DFT results

r2SCAN meta-GGA run on LaPdPt2Si2 (P-3m1, trigonal) finished: bulk modulus = 148 GPa
optB86b-vdW run on B2 AlNi (Pm-3m, cubic) finished: bulk modulus = 167 GPa [experiment: bulk modulus = 158 GPa]
r2SCAN meta-GGA run on BaNbO2N (P4mm) finished: bulk modulus = 105 GPa
r²SCAN+U run on CoCu8Mn7O16 (P-1, triclinic) finished: bulk modulus = 133 GPa
r2SCAN meta-GGA run on Ag2Sc3Sn (Cmmm, orthorhombic) finished: bulk modulus = 83 GPa
DFT-LDA run on rock-salt YTe (Fm-3m) finished: bulk modulus = 74 GPa [experiment: bulk modulus = 67 GPa (powder, high-pressure energy-dispersive XRD)]
SevenNet-l3i5 (machine-learned potential) run on Ta4NbGe3 (I4/mcm) finished: bulk modulus = 193 GPa
r2SCAN meta-GGA run on NbW2Si6 (C222) finished: bulk modulus = 218 GPa
r²SCAN+rVV10 run on Nb7Te12 (C2/m, monoclinic) finished: bulk modulus = 48 GPa
r2SCAN meta-GGA run on H2NpO6Y (P-1, triclinic) finished: bulk modulus = 41 GPa
rVV10 run on BiCuOSe (P4/nmm, tetragonal) finished: bulk modulus = 75 GPa [experiment: bulk modulus = 83 GPa (powder, synchrotron XRD in diamond anvil cell)]
r2SCAN meta-GGA run on Cr4GeSe8 (R-3m) finished: bulk modulus = 44 GPa
r2SCAN meta-GGA run on AsInNi2 (Pbcm, orthorhombic) finished: bulk modulus = 130 GPa
r2SCAN meta-GGA run on AuCuSb2 (Amm2, orthorhombic) finished: bulk modulus = 67 GPa
HSE06 hybrid DFT run on In4IrPtSr2 (Amm2, orthorhombic) finished: bulk modulus = 58 GPa
r2SCAN meta-GGA run on FeLaNi (Imma, orthorhombic) finished: bulk modulus = 86 GPa
r2SCAN meta-GGA run on HgIn (R-3m, rhombohedral) finished: bulk modulus = 35 GPa
MACE-MPA-0 (machine-learned potential) run on ordered In0.25Ga0.5Al0.25Sb (Amm2, orthorhombic) finished: bulk modulus = 47 GPa
r²SCAN+rVV10 run on CsLaCdTe3 (Cmcm) finished: bulk modulus = 20 GPa
SOGGA run on CaSc2Pt3 (P4/mmm) finished: bulk modulus = 114 GPa
r2SCAN meta-GGA run on Al2InZr (I-4m2, tetragonal) finished: bulk modulus = 101 GPa
r2SCAN meta-GGA run on NbSe4 (P4/mcc) finished: bulk modulus = 56 GPa
r2SCAN meta-GGA run on Ni2Pr (Fd-3m, cubic) finished: bulk modulus = 116 GPa
r2SCAN meta-GGA run on Al16Fe3Zr4 (P4/mmm, tetragonal) finished: bulk modulus = 109 GPa
r2SCAN meta-GGA run on Ca3CdO (Pm-3m, cubic) finished: bulk modulus = 50 GPa
r²SCAN+rVV10 run on C9H10NO12Pr (P-1, triclinic) finished: bulk modulus = 33 GPa
r2SCAN meta-GGA run on NiRh2Ti (P4/mmm, tetragonal) finished: bulk modulus = 230 GPa
GGA-PBEsol run on FeIn3 (P42/mnm, tetragonal) finished: bulk modulus = 88 GPa
r2SCAN meta-GGA run on Sr3Co4Ge4 (I-43m) finished: bulk modulus = 73 GPa
GGA-PBEsol run on Al5As4InP2 (P3m1, trigonal) finished: bulk modulus = 73 GPa
GGA-PBEsol run on NiAuPb2 (P-3m1) finished: bulk modulus = 84 GPa
r²SCAN+rVV10 run on C12H26Cl2N2O4Pd (P-1, triclinic) finished: bulk modulus = 16 GPa